Computed values

VO2F (Pmn21) / r2SCAN+U+rVV10 / computed minimum direct energy gap 2.94 eV
Sr3Ni2O6 (R-3c) / HSE06 hybrid DFT / computed band gap 3.03 eV
TaAlRu2 (P4/mmm) / r2SCAN+rVV10 / formation energy per atom -0.74 eV per atom
HgZn2S2Te (P3m1) / DFT (PBE) / cell volume per atom 25.5 Å³/atom
Rb2CaSnPo4 (I-42m) / r2SCAN+rVV10 / decomposition energy (negative if stable) 24 meV/atom
NaCl-type yttrium monotelluride / r2SCAN+rVV10 / mass density 6.22 g/cm³ / decomposition energy (negative if stable) 35 meV/atom / cohesive energy of the solid 4.97 eV per atom / density of states at the Fermi energy 0.56 per eV per atom
Li2(IO3)2(O2) (P1) / DFT (PBEsol) / mass density 3.71 g/cm³
CrSbPo (Pca21) / r2SCAN+rVV10 / mass density 8.22 g/cm³ / decomposition energy (negative if stable) 23 meV/atom / cohesive energy of the solid 3.11 eV per atom
LiTaSiO5 (Cc) / r2SCAN meta-GGA / total magnetic moment per atom 0.00 μ_B/atom
germanium oxide (I4/mcm) / r2SCAN+rVV10 / total magnetic moment per atom 0.00 μ_B/atom
Ni5Sb (C2/m) / DFT (PBEsol) / formation energy per atom -0.09 eV per atom
SrB2C2 (I4/mcm) / r2SCAN+rVV10 (remark: without LO-TO splitting) / ω_max(Γ) 1253 1/cm
Li4Zn5Si3 (P-6m2) / r2SCAN+rVV10, for the best-conducting or the mean polarisation / energy of the lowest-lying plasmon mode for the most conducting or the mean polarization 14.12 eV
GaSb, doped with 10^18.5 cm⁻³ Zn, grown at 700 °C with anion share 0 / VASP (PBEsol) (remark: in holes, at the solubility limit) / log10 of the doping limit in cm⁻³ 20.55
AlCmO3 (R-3c) / r2SCAN meta-GGA / largest atom-resolved magnetic moment 6.44 μB / μ_0M_s 0.00 T / E(lowest non-FM order) − E(FM) -14 meV per magnetic atom
NaHfTaWO8 (I-4) / r2SCAN meta-GGA / computed minimum direct energy gap 3.66 eV
φ-AgIn2 / MACE-MPA-0 (machine-learned potential) / lowest ω_opt(Γ) (< 0 if imaginary) 45.79 1/cm
Pt2Al3 (P-3m1), (0001) biaxial strain, ε = +1.5% / DFT (PBEsol) / basal-plane ρe-ph at 300 K 5.693 micro-ohm cm / phonon resistivity ρph parallel to c at T = 300 K 9.728 micro-ohm cm / dimensionless electron–phonon coupling λel-ph 0.176 / electronic mean free path ℓ at 300 K 27.17 nm
ScInO3 (Ibca) / r2SCAN meta-GGA / total magnetic moment per atom 0.00 μ_B/atom
Mn3Cu3As2P (P-62m) / r2SCAN meta-GGA / mass density 6.78 g/cm³ / cohesive energy of the solid 3.66 eV per atom / density of states at the Fermi energy 0.147 per eV per atom
Ge2SbGaSe5 (P3m1) / rev-vdW-DF2 / cell volume per atom 23.5 Å³/atom
K2VO2N (Cmce), start: r²SCAN / GW (G0W0@r2SCAN) / computed band gap 3.40 eV
Al2Si3O8F2 (P1) / r2SCAN meta-GGA / computed minimum direct energy gap 6.49 eV
rubidium auride (Pm-3m) / r2SCAN meta-GGA / mass density 6.82 g/cm³ / decomposition energy (negative if stable) 24 meV/atom / cohesive energy of the solid 2.39 eV per atom; vs experiment: density = 6.78 g/cm³ (CsCl type)
cubic lanthanum dihydride / PET-MAD-S 1.6 (machine-learned potential) / cell volume per atom 15.2 Å³/atom; vs experiment: volume = 15.00 Å³/atom (diffraction)
hexagonal tantalum diboride / DFT (PBEsol) / bulk modulus B 320 GPa; vs experiment: bulk modulus = 336.3 GPa (AlB2-type hexagonal, powder, equation of state from high-pressure X-ray diffraction)
Re2Ru5B13 (P-6m2) / r2SCAN meta-GGA / formation energy per atom -0.38 eV per atom
Sr2C2I (C2/m) / r2SCAN meta-GGA / mass density 4.22 g/cm³ / cohesive energy of the solid 4.77 eV per atom / density of states at the Fermi energy 0.193 per eV per atom
tungsten(III) fluoride (R-3c) / r2SCAN meta-GGA / total magnetic moment per atom 0.00 μ_B/atom
CdAlSbS (R3m) / HSE06 hybrid DFT / computed minimum direct energy gap 1.05 eV
W3Ag (Cmmm) / r2SCAN meta-GGA / formation energy per atom 0.36 eV per atom
BaMg2Bi2 (P-3m1), (0001) biaxial strain, ε = -1.5% / r2SCAN+rVV10 / cell volume per atom 33.2 Å³/atom; vs experiment: unstrained BaMg2Bi2 (P-3m1): volume = 33.63 Å³/atom (diffraction)